DFT results

## Pb2Cl3F (C2/m)
HSE results
computed least direct gap: 4.21 eV
computed band gap with spin-orbit coupling: 3.74 eV
computed least direct gap with spin-orbit coupling: 3.87 eV

## BiNiO2F (Cm)
HSE results
computed least direct gap: 3.50 eV

## Li6Ir2O7 (C2/m)
HSE results
computed least direct gap: 2.28 eV

## CsAs3O8 (C2/c)
r²SCAN results
computed least direct gap: 3.35 eV

## Li3VF6 (C2/c)
HSE results
computed least direct gap: 3.64 eV

## La2NiGeO6 (P21/c)
HSE results
computed least direct gap: 4.76 eV

## CsEu(BH4)3 (P21212)
HSE results
computed least direct gap: 3.40 eV

## TiOBr (Pmmn)
r2SCANh results
computed least direct gap: 1.65 eV
experimental value: band gap = 1.65 eV

## Ag3In2GaSe6 (C2)
HSE results
computed least direct gap: 1.09 eV
computed band gap with spin-orbit coupling: 1.05 eV

## chalcopyrite MgSiP2
HSE results
computed least direct gap: 1.99 eV
density: 2.28 g/cm³
energy above competing phases: -68 meV/atom
experimental value: band gap = 2.34 eV (chalcopyrite, UV-vis-NIR transmittance), density = 2.3 g/cm³ (chalcopyrite, 298 K, X-ray)

## Rb2TiI4Br2 (C2/m)
HSE results
computed least direct gap: 1.94 eV
computed band gap with spin-orbit coupling: 1.74 eV
computed least direct gap with spin-orbit coupling: 1.76 eV

## α-MnMoO4
HSE results
computed least direct gap: 3.56 eV

## KTlZrF6 (P-31c)
HSE results
computed least direct gap: 6.05 eV
computed band gap with spin-orbit coupling: 5.84 eV
computed least direct gap with spin-orbit coupling: 5.84 eV

## Na4Li5Mg6GaSb8O32 (I-4)
HSE results
computed least direct gap: 4.19 eV

## AgCu2TaS4 (P-42m)
r2SCANh results
computed least direct gap: 3.23 eV
computed band gap with spin-orbit coupling: 2.65 eV
density: 4.89 g/cm³
energy above competing phases: -9 meV/atom

## K4Nb6O17 (Pna21), on the r2SCAN structure
HLE17 results
computed least direct gap: 2.94 eV
experimental value: band gap = 3.3 eV (approximate value)

## K2MgTe2 (Ibam)
HSE results
computed least direct gap: 3.32 eV
computed band gap with spin-orbit coupling: 3.07 eV

## Rb3Ac2UTe6 (C2/m)
HSE results
computed least direct gap: 1.63 eV

## Ba2BiNbO6 (R-3)
HSE results
computed least direct gap: 3.18 eV
experimental value: Ba2BiNbO6 (double perovskite, R-3): smallest direct gap = 3.24 eV (film, UV-vis transmission and reflection)

## InAlTe2 (P3m1)
HSE results
computed least direct gap: 0.86 eV

## CsRuP4O12 (P2_1)
r²SCAN results
computed least direct gap: 0.90 eV

## C20H14Te2 (C2/c)
HSE results
computed least direct gap: 3.27 eV
computed band gap with spin-orbit coupling: 3.23 eV
computed least direct gap with spin-orbit coupling: 3.23 eV

## Y3Mg2CrS8 (R-3m)
HSE results
computed least direct gap: 2.47 eV
computed band gap with spin-orbit coupling: 2.28 eV

## CoGeAsO6 (C2/c)
r2SCAN+U results
computed least direct gap: 0.97 eV

## Sr3NiIrO6 (R-3c)
r2SCAN+U results
computed least direct gap: 0.19 eV

## CaMg2N2 (P-3m1)
HSE results
computed least direct gap: 3.27 eV
density: 2.97 g/cm³
energy above competing phases: -46 meV/atom
experimental value: band gap = 3.2 eV (trigonal P-3m1, powder, 300 K, diffuse reflectance)

## NaErCl4 (P2/c)
r2SCAN+rVV10 results
remark: 4f levels left out
computed least direct gap: 5.46 eV

## Na2PuSnCl8 (P2/m)
HSE results
computed least direct gap: 0.17 eV

## Cs3NaU3S8 (R-3m)
HSE results
computed least direct gap: 2.37 eV

## Cs3NaAg2P2 (Pm)
HSE results
computed least direct gap: 1.56 eV
computed band gap with spin-orbit coupling: 1.49 eV

## LaCuTe2 (P-42_1m)
HSE results
computed least direct gap: 1.76 eV
computed band gap with spin-orbit coupling: 1.57 eV
computed least direct gap with spin-orbit coupling: 1.57 eV

## C14H20CoN10O8 (P-1)
HSE results
computed least direct gap: 4.52 eV